Simulation summary

- LiSO₃F (C2/m): r2SCAN+D3(BJ) volume per atom 12.3 Å³/atom; vs lab value: volume = 13.50 Å³/atom (diffraction)
- Pt₉PdCr₂ (P4/mmm): r2SCAN + spin-orbit coupling μ_orb of Cr (spins ∥ c) 0.108 μB, chromium orbital moment m_orb for S ∥ a 0.117 μB
- C₁₂H₁₇OP (P2₁): r2SCAN+rVV10 Pugh's ductility index (B/G) 3.38, speed of longitudinal sound waves 3.59 km/s, speed of sound (transverse waves) 1.65 km/s, vm 1.86 km/s, Debye temperature (ΘD) 271 K, κL,min 0.91 W m⁻¹ K⁻¹
- Cs2TeCl4F2 (I4/mmm): r2SCAN+rVV10 formation energy relative to the convex hull 66 meV/atom, E_coh 3.16 eV atom⁻¹, volumetric mass density 3.66 g/cm^3, formation energy per atom including spin-orbit coupling -1.920 eV atom⁻¹
- AuSnAs (C2): r2SCAN+rVV10 C11 57.2 GPa, C12 49.4 GPa, C13 57.7 GPa, C22 181 GPa, C23 67.6 GPa, C33 135 GPa
- SnCuLaSe₃ (Pnma): r2SCAN Vzz at the La nucleus 5.90 ×10²¹ V/m², La-site field-gradient asymmetry parameter 0.88, La quadrupolar coupling constant CQ (absolute value) 29.4 MHz, max. NQR freq. (La) 5.77 MHz, Vzz at the Cu nucleus -1.51 ×10²¹ V/m², Cu-site field-gradient asymmetry parameter 0.09
- orthorhombic TcSrO₃: r2SCAN u_rms(O) along a at 298 K 0.088 Å, b-axis RMS displacement of O at 298 K 0.086 Å, u_rms of O along c at 298 K 0.084 Å
- CsK2Cu3P2 (R-3m): r2SCAN+rVV10 Cs 5p orbital occupancy per atom 6.0, barycentre of the filled part of the Cs 5p band referenced to the valence band edge Ev -9.43 eV, K 3p orbital occupancy per atom 6.0, barycentre of the filled part of the K 3p band referenced to the valence band edge Ev -14.53 eV, Cu 3d orbital occupancy per atom 9.8, barycentre of the filled part of the Cu 3d band referenced to the valence band edge Ev -2.14 eV
- AgMnLaGe₂ (I4̄m2): r2SCAN + spin-orbit coupling silver orbital moment m_orb for S ∥ a 0.003 μB
- KC₆ (P6/mmm): r2SCAN bulk modulus B0 116 GPa
- CuIr₃Zr₂Si₄ (P4̄m2): PBEsol (remark: without LO-TO splitting) highest phonon wavenumber at q = 0 (without LO–TO splitting) 469 cm⁻¹
- Zn₅Pd₅Mg₂ (C2/m): r2SCAN Vzz at the Mg nucleus 0.64 ×10²¹ V/m², Mg-site field-gradient asymmetry parameter 0.06, Mg quadrupolar coupling constant CQ (absolute value) 3.07 MHz, max. NQR freq. (Mg) 0.920 MHz
- SiC, Te migration by the vacancy mechanism, 4H, on Si's site, paired with a vacancy of Si, charge +1, unpaired electrons: 1: HSE06 (remark: this method missed its lab check) hopping barrier within the (0 0 1) plane 6.12 eV
- TiO2(B) (C2/m), at 600 K: r2SCAN size of cubic forces relative to harmonic forces in per cent for classical thermal motion 21, four-phonon scattering as a percentage of all scattering of heat-carrying phonons 13, tunnelling contribution as a percentage of thermal conductivity 25
- a-Zr₀.₆₂La₀.₃₈Ox: r2SCAN+rVV10 (remark: a learned potential made the glass; this method failed its lab check; its conductivities tend to be low) Allen-Feldman thermal conductivity at 600 K 0.955 W m⁻¹ K⁻¹
- GaN₅O₁₄ (I4̄): a fit to the RPA's screening (on r2SCAN's bands) screening wavenumber 1.40 Å⁻¹
- HgMgTe₂ (R3m), H interstitial: r2SCAN+rVV10, against HSE06's band edges ionization energy of the deepest defect level, measured from the nearer band edge 0.14 eV, defect donor level below the conduction band edge 0.14 eV, acceptor transition level relative to the valence band maximum 0.88 eV, formation energy of H_i⁺ at the VBM 0.95 eV
- Y2BiO5 (P21/c), (321) surface, ending in 3 O (out of Y2O10) over YBi, Y2O7 (out of Y2O10) and YBi: r2SCAN surface formation energy 0.77 J/m²
- Sn₂ZrSe₄ (Pbam), absolute temperature 300 K: r2SCAN+rVV10 median mean free path of heat carriers 7.0 nm, median speed of heat-carrying phonons 1.5 km/s, median relaxation time of heat-carrying phonons 4.7 ps
- Ca2Ag9Sn (R-3m): r2SCAN ε2^inter(0.5 eV) 77, ε2^inter(0.75 eV) 52, ε2^inter(1 eV) 55, ε2^inter(1.25 eV) 35, ε2^inter(1.5 eV) 25, ε2^inter(2 eV) 14
- PuSe (Fm-3m), W substituting for Pu, 1 in 16: LDA (remark: doubtful: it includes the strain energy of another functional's geometry) substitution energy E_sub 5.16 eV
- SrAgGaGe2 (I-4m2): r2SCAN CIELAB lightness L* 79, CIELAB a* (+ red, − green) -5, b* 1, chroma C* 5
- C₂H₈NO₂P (P2₁/c): r2SCAN+rVV10 NN H–N separation 1.04 Å, NN C–H separation 1.09 Å, NN P–O separation 1.51 Å
- Rh₃LaSi₂ (P6/mmm): r2SCAN + spin-orbit coupling (remark: The undoped crystal's own electrons and holes change the coefficient by 10 μV/K or more up to 10²¹ per cm³ at 300 K, up to 10²¹ at 600 K and up to 10²¹ at 900 K, and the second set's often at heavier doping and lower temperature too. Those values, of which some even have their sign reversed, hang on the overlap, and on giving electrons and holes the same relaxation time) thermopower S (undoped, T = 300 K) 1 uV/K, thermopower S (undoped, T = 600 K) 0 uV/K, thermopower S (undoped, T = 900 K) -2 uV/K
- SnSiP₂O₈ (C2/m): r2SCAN me* along b 1.3 m₀, electron m* at 12° relative to the c axis 1.3 m₀, me* at 12° from the (100) plane normal 2.2 m₀
- Au₂Cu₅Ge (I4/mmm): r2SCAN hyperbolic bandwidth 0.00 eV, average interband ε₂ between 800 and 2500 nm 30
- MnTl₃Cl₆ (P1̄): r2SCAN+U+rVV10 electron effective mass me* (8° off the b-axis) 0.69 m₀, electron mass 7° off the a-axis 0.93 m₀, conduction-band effective mass normal to the (001) plane 5.2 m₀
- ZrSe₂S (P2₁/m): r2SCAN+rVV10 Bader partial charge averaged over Zr sites 2.01 e, Bader partial charge averaged over Se sites -0.67 e, Bader partial charge averaged over S sites -0.66 e
- IrNiSrGe₂ (I4̄m2): r2SCAN Bader partial charge averaged over Sr sites 1.40 e, Bader partial charge averaged over Ni sites -0.08 e, Bader partial charge averaged over Ir sites -1.01 e, Bader partial charge averaged over Ge sites -0.15 e
- In2CoNiSn2 (R3m), +1.6% biaxial strain in the (11-20) plane: SCAN computed electronic band gap 0.00 eV
- MgMn4S8 (R-3m): r2SCAN maximum ρλ over the transport axes 116 ×10⁻¹⁶ Ω m², current spin polarisation P 7 %
- Mn5Si3-type Zr₅Si₃ (P6₃/mcm): r2SCAN Vzz at the Si nucleus 2.97 ×10²¹ V/m², Si-site field-gradient asymmetry parameter 0.65